| crystal | symmetry | case | functional | remark | result | expt. |
|---|---|---|---|---|---|---|
| Mg<sub>2</sub>CdS<sub>3</sub> | Fdd2 | S<sub>Cd</sub> | r2SCAN with HSE06 band edges | - | emission linewidth at room temperature for hole capture by the -1 charge state 0.56 eV | - |
| PtAu | Cmmm | (100) surface, 8.3 Å film | PET-MAD-S 1.6 (machine-learned potential) | - | surface energy γ 1.88 J/m2 | - |
| Y<sub>12</sub>Ni<sub>6</sub>In | Im-3 | - | DFT-r2SCAN | - | number of interstitial electrons per formula unit 1.35 | - |
| SiAsTe<sub>3</sub> | R-3 | free carriers (electrons) | r2SCAN+SOC | The undoped crystal's own electrons and holes change the coefficient by 10 μV/K or more up to 10¹⁹ per cm³ at 900 K, and the second set's often at heavier doping and lower temperature too. Those values hang on the gap, and on giving electrons and holes the same relaxation time. r2SCAN usually makes a gap too narrow. HSE06 gives these bands a gap of 0.89 eV | Seebeck coefficient α for a doping density of 1e+18/cm³ at room temperature -333 μV K⁻¹; Seebeck coefficient α for a doping density of 1e+19/cm³ at room temperature -199 μV K⁻¹; Seebeck coefficient α for a doping density of 1e+20/cm³ at room temperature -104 μV K⁻¹; Seebeck coefficient α for a doping density of 1e+21/cm³ at room temperature -34 μV K⁻¹ | - |
| Y2W | I4/mmm | at 8 GPa | DFT-HSE06 | - | lowest optical-branch frequency at the BZ center (negative for an imaginary mode) 124.5 cm^-1 | - |
| BaAt2·2H2O | C2/c | - | DFT-r2SCAN | - | CBM effective mass 0.25 m_0 | - |
| Li2CeSnS4 | P2/m | - | DFT-r2SCAN | - | N(E<sub>F</sub>) with SOC 0.76 per eV per atom | - |
| (10-10)-oriented BaCaCr<sub>2</sub>O<sub>8</sub> surface | P-3m1 | outermost layer O (out of CrO<sub>2</sub>), subsurface CrO (out of CrO<sub>2</sub>) and 2 O, from the bulk band edges | DFT-r2SCAN | - | surface ionization energy 8.74 eV | - |
| TiNiP | P-62m | - | DFT-r2SCAN | - | magnetization 0.14 T; spin polarisation at the Fermi level 23 % | - |
| KCu<sub>2</sub>Cl<sub>4</sub> | Fddd | - | r2SCAN+U+rVV10 | - | average Bader volume per K atom 19.8 Å3; average Bader volume per Cu atom 14.6 Å3; average Bader volume per Cl atom 29.2 Å3 | - |
| Ba<sub>2</sub>HfSe<sub>2</sub>S<sub>2</sub> | I4/mmm | - | HSE06+SOC | - | σ<sub>a</sub>/τ (undoped, 600 K) 4.4e-05 ×10¹⁸ per Ω m s; σ<sub>a</sub>/τ (undoped, 900 K) 0.0057 ×10¹⁸ per Ω m s; intrinsic electrical conductivity in the c direction divided by the relaxation time at 600 K 1.5e-05 ×10¹⁸ per Ω m s; intrinsic electrical conductivity in the c direction divided by the relaxation time at 900 K 0.0013 ×10¹⁸ per Ω m s | - |
| Al4P3N | Pm-3m | - | DFT (LDA) | - | atomic volume 14.0 Å^3/atom | - |
| CaCo<sub>2</sub>PtSi<sub>2</sub> | Imma | - | DFT-r2SCAN | - | DOS at the Fermi level 0.17 per eV per atom | - |
| tetragonal SrS<sub>2</sub>(001)/tetragonal Sr<sub>2</sub>TiO<sub>4</sub>(001) stack | - | - | r2SCAN+rVV10 with HSE06 band edges | - | valence band offset ΔE<sub>v</sub> (positive if lower in Sr<sub>2</sub>TiO<sub>4</sub>) -0.29 eV; conduction band offset ΔE<sub>c</sub> (positive if lower in Sr<sub>2</sub>TiO<sub>4</sub>) -1.45 eV | - |
| Ca<sub>5</sub>Zn<sub>2</sub>Al | Fmmm | neutral V<sub>Al</sub>, 32-atom supercell, referenced to the pure elements | optB88-vdW | doubtful: it includes the strain energy of another functional's geometry | E<sub>form</sub> 1.62 eV | - |
| Sr3Cr(BO3)3 | R-3 | - | r2SCAN+U shifted to the HSE06 gap | - | ordinary refractive index at 589 nm 1.77; real part of the refractive index for E ∥ c at 589 nm 1.80 | - |
| Na6Pb3P4S16 | R3m | - | DFT-r2SCAN | - | ordinary refractive index 2.295; refractive index for polarisation parallel to the c-axis 2.186 | - |
| Sc<sub>2</sub>GaB<sub>2</sub> | Cmmm | - | DFT-r2SCAN | - | calculated energy band gap 0.00 eV | - |
| C<sub>8</sub>H<sub>8</sub>N<sub>18</sub>O<sub>8</sub> | P-1 | - | DFT-HSE06 | - | calculated minimum vertical gap between the valence and conduction bands 2.87 eV; calculated E<sub>gap</sub> with SO coupling 2.86 eV | - |
| CsPb<sub>3</sub>Cl<sub>7</sub> | C2/m | - | r2SCAN+rVV10 | - | hull distance 54 meV/atom; E<sub>coh</sub> 3.34 eV/atom; ρ<sub>calc</sub> 5.07 g/cc; formation energy with SOC -1.503 eV/atom | - |
| KBiSeTe | R3m | - | LAK | doubtful | directionally averaged hole effective mass (harmonic mean) 1.839 m_0 | - |
| Mg<sub>3</sub>Rh<sub>3</sub>CuGa<sub>2</sub> | P-62m | - | DFT-r2SCAN | - | per-atom electron population of the occupied Rh(4d) states 8.6; centre of gravity of the occupied Rh 4d states with respect to the Fermi energy -2.33 eV; per-atom electron population of the occupied Cu(3d) states 9.9; centre of gravity of the occupied Cu 3d states with respect to the Fermi energy -3.33 eV; per-atom electron population of the occupied Ga(4s) states 1.2; centre of gravity of the occupied Ga 4s states with respect to the Fermi energy -7.21 eV | - |
| Ti<sub>2</sub>NbBi | P4<sub>2</sub>/mmc | - | r2SCAN+rVV10 | - | atomic volume 18.7 Å^3/atom | - |
| Hf<sub>3</sub>ZrCN<sub>2</sub> | I4mm | lattice parameters set to Hf<sub>3</sub>NbCN<sub>2</sub> values | SG4 | - | calculated energy band gap 0.00 eV | - |
| VP<sub>2</sub>O<sub>7</sub> | P-1 | - | r2SCAN+U | - | elastic stiffness constant C<sub>24</sub> 11.1 GPa; elastic stiffness constant C<sub>25</sub> 2.6 GPa; elastic stiffness constant C<sub>26</sub> 14.4 GPa; elastic stiffness constant C<sub>34</sub> -13.7 GPa; elastic stiffness constant C<sub>35</sub> 8.7 GPa; elastic stiffness constant C<sub>36</sub> 4.1 GPa | - |
| Cu2ZnSnS4 | I-4 | - | vdW-DF2 | - | E<sub>f</sub> -0.54 eV/atom | formation enthalpy -467.6 kJ/mol |
| C13H18F3NO4 | P21 | - | r2SCAN+rVV10 shifted to the HSE06 gap | - | RI (long-wavelength limit) 1.59; ion-clamped dielectric constant 2.54; refractive index at a wavelength of 589 nm 1.61; optical anisotropy Δn in the long-wavelength limit 0.053; birefringence value (Δn) at λ = 589 nm 0.059; Abbe's number 50 | - |
| LiVTiSe4 | Cm | (010) surface, 8.7 Å film | DFT-r2SCAN | doubtful: it includes the strain energy of another functional's geometry | surface energy γ 0.51 J/m2 | - |
| Li2ZrF6 | P21/c | - | DFT-r2SCAN | - | K/μ 2.20; v<sub>l</sub> 5.28 km s⁻¹; transverse acoustic velocity 2.81 km s⁻¹; mean acoustic wave velocity 3.14 km s⁻¹; Θ<sub>D</sub> 426 K; κ<sub>min</sub> 1.3 W/mK | - |
| (100)-oriented SrPtGe surface | P2<sub>1</sub>3 | outermost layer Pt, subsurface Sr | DFT-r2SCAN | - | surface energy γ 1.09 J/m2 | - |
| ScV6Sn6 | P6/mmm | - | DFT-r2SCAN | metallic, and in good metals electrons carry most of the heat | K/μ 1.49; v<sub>l</sub> 5.69 km s⁻¹; transverse acoustic velocity 3.39 km s⁻¹; mean acoustic wave velocity 3.75 km s⁻¹; Θ<sub>D</sub> 425 K; κ<sub>min</sub> 1.0 W/mK | - |
| Na<sub>4</sub>Ce<sub>3</sub>InS<sub>8</sub> | R-3m | - | DFT-HSE06 | - | calculated energy band gap 1.49 eV | - |